{"formula": "Pr6Ti2S7O6 (P21/m, Z = 2, 153 K, diffraction)", "source": "lab-measured", "conventional cell volume [Å³]": 767.6}
{"formula": "NaCrS2 (R-3m, hexagonal axes, Z = 3, diffraction)", "source": "lab-measured", "conventional cell volume [Å³]": 210.8}
{"formula": "BaMoO4 (scheelite, I41/a, Z = 4)", "source": "lab-measured", "conventional cell volume [Å³]": 394.5}
{"formula": "LiInF4 (Pbcn, 24 atoms per cell, diffraction)", "source": "lab-measured", "conventional cell volume [Å³]": 276.9}
{"formula": "Fe2P (Pnma, Z = 4, powder XRD)", "source": "lab-measured", "conventional cell volume [Å³]": 136.9}
{"formula": "K3NaFeCl6 (rinneite, R-3c, hexagonal axes, 66 atoms per cell)", "source": "lab-measured", "conventional cell volume [Å³]": 1720}
{"formula": "Y2NCl3 (Pbcn, Z = 4)", "source": "lab-measured", "conventional cell volume [Å³]": 519.7}
{"formula": "ZnCr2O4 (Fd-3m, 56 atoms per cell, 295 K, powder X-ray diffraction)", "source": "lab-measured", "conventional cell volume [Å³]": 578}
{"formula": "Na2SrV4O12 (P4/nbm, 38 atoms per cell, powder diffraction)", "source": "lab-measured", "conventional cell volume [Å³]": 561.2}
{"formula": "PrSn3 (Cu3Au (L1_2) type, Pm-3m, 4 atoms per cell, X-ray diffraction)", "source": "lab-measured", "conventional cell volume [Å³]": 104.7}
{"formula": "HfH16C6S2N2Cl6 (P21/c, 66 atoms per cell, 295 K, diffraction)", "source": "lab-measured", "conventional cell volume [Å³]": 935}
{"formula": "TiB (Pnma, 8 atoms per cell, diffraction)", "source": "lab-measured", "conventional cell volume [Å³]": 85.4}